Simulation summary

Formula	Symmetry	Case	Functional	Result	observed
cubic Ba2PtTe	Fm-3m, No. 225	-	DFT (r2SCAN)	shear modulus μ 13 GPa; E-modulus 34 GPa	-
YZnSn	P63/mmc	neutral Zn vacancy, Zn-rich	DFT (r2SCAN)	formation energy 0.82 eV	-
cubic CoMnTe	F-43m, No. 216	-	DFT (r2SCAN)	magnetic polarization J 0.93 T; spin polarization at the Fermi level 100 %	-
hexagonal Nb4AlC2S	P-6m2, No. 187	-	DFT (r2SCAN)	Vzz(S) 4.01 ×10²¹ V/m²; quadrupole asymmetry parameter for sulfur 0.00; magnitude of e²qQ/h at the S site 6.72 MHz; highest ν_NQR(S) 3.36 MHz	-
GaS	R-3m	Hg substituting for Ga, 1 in 14	rVV10	calculated maximum gap around the Fermi energy 0.744 eV; calculated energy gap between occupied and unoccupied states 0.000 eV	GaS (3-layer polytype, R-3m): band gap = 2.55 eV (film, room-temperature photoluminescence)
monoclinic CuMo2SbO8	C2/c, No. 15	-	DFT (r2SCAN)	average on-site IFC (Cu) 73 N/m; average on-site IFC (Mo) 652 N/m; average on-site IFC (Sb) 249 N/m; average on-site IFC (O) 219 N/m	-
FeAl2Se3S	P1	-	DFT (r2SCAN)	elastic constant C45 0.0 GPa; elastic constant C46 0.0 GPa; elastic constant C56 0.4 GPa	-
orthorhombic Rb2ZnH4	Pnma, No. 62	Al at the Zn position, reservoirs: phases into which the host would decompose	r²SCAN with HSE06 band edges	formation energy with the Fermi level at midgap -0.19 eV	-